At the r2SCAN meta-GGA level, FePdH2 [P-4m2] shows a root mean square Fermi velocity of 3.65 10⁵ m/s and a majority-minus-minority spin difference in the squared Drude plasma frequency Δ(ω_p²) of 0.0 eV².
At the r²SCAN+U level, Cr1 F7 Rb3 [P4/mbm] (remark: the magnetic order is undecided) shows a site magnetic moment (max.) of 1.62 Bohr magnetons, a μ0M of 0.00 T and an energetic preference for ferromagnetism over the lowest-lying alternative ordering of 0.0 meV per magnetic atom.
At the r2SCAN meta-GGA level, Si3Ge5 [Pm] shows a computed minimum vertical band gap of 0.629 eV.
At the r²SCAN+U, with Eu²⁺ and U = 5 eV level, Eu3 O8 P2 [R-3m] shows a lowest empty 4f level in r2SCAN+U of 13.1 eV and an uppermost filled 4f level position calculated with r2SCAN + Hubbard U of 2.7 eV.
According to r2SCAN meta-GGA, I4 Tl1 Y1 [P-1] has a volumetric mass density of 4.93 g/cm3, an energy above the convex hull of competing phases of 38 meV/atom and a crystal binding energy relative to isolated atoms of 3.19 eV atom⁻¹.
According to PBE+D3(BJ), cubic BAs (+4.5% uniaxial strain along [111]) has a me* of 0.33 m_0.
According to HSE03, an isolated sheet of In1 Te1 (two layers, parallel, Te over Te) has a computed band-gap energy of 1.7 eV.
According to r2SCAN meta-GGA, a (100)-oriented surface of Al2 La1 Zn2 [I4/mmm] has a surface energy per unit area of 1.3 J/m^2.
According to r²SCAN+U, Co1 F4 [Cmce] has a volumetric mass density of 3.67 g/cm3.
At the r2SCAN meta-GGA level, K2FeAs2 [Ibam] shows an atomic volume of 29 Å3/atom.
At the DFT (PBEsol) level, As1 Mg1 Na1 [P4/nmm] (+2% biaxial strain in the (001) plane) (remark: without LO-TO splitting) shows a highest optical phonon frequency at Γ of 300 cm^-1.
At the HSEsol level, Na1 P1 Zn1 [P63mc] shows a computed minimum vertical band gap of 1.332 eV.
According to r²SCAN+D3(BJ), an isolated sheet of Ga1 Sb1 (two layers, parallel, Sb over Sb) has a near-Fermi-level density of states (DOS, window half-width ≈ 0.2 eV) of 0.391 states/eV per atom and a bilayer E_bind per unit area of 0.351 J/m^2.
At the the Hubbard-I limit (on PBEsol, with multiplets scaled to measurement) level, C2 Li5 Nd3 [P4/mmm] shows a f-ion valence in the Hubbard-I approximation of 3 and a VB → f electron transfer energy in the Hubbard-I limit of 2.0 eV.
According to a learned potential, harmonic, on a structure that the potential relaxed and DFT didn't, Ir2AlGe2 [P-3m1] (element: Ge) has a lowest Γ-point optical phonon frequency from a machine-learned potential (negative if imaginary) of 108 cm^-1, a ML-potential frequency of the top Gamma-point phonon excluding the LO shift of 338 cm^-1, a MLIP-predicted frequency of the softest cell-doubling mode (negative for an unstable mode) of 57 cm^-1, a largest imaginary phonon frequency from a machine-learning potential (given as negative, 0 if none) of 0 cm^-1, a MLIP maximum phonon frequency of 357 cm^-1 and a mean phonon frequency ⟨ω⟩ (MLIP) of 171 cm^-1.
At the DFT (PBEsol) level, β-LiAl [Fd-3m] shows a near-Fermi-level density of states (DOS, window half-width ≈ 0.2 eV) of 0.180 states/eV per atom, a Fermi velocity averaged over the Fermi surface of 5.512 10⁵ m/s, a direction-averaged Drude plasma frequency of 3.016 eV and a direction-averaged ρλ of 31.23 10⁻¹⁶ Ω m².